DFT results

cubic InN; SevenNet-l3i5 (machine-learned potential); average volume per atom 16 Å³/atom [experiment: InN (P63mc): volume 15.39 Å³/atom (diffraction)]
TiS2O7 (P-3); DFT (r2SCAN); average volume per atom 13 Å³/atom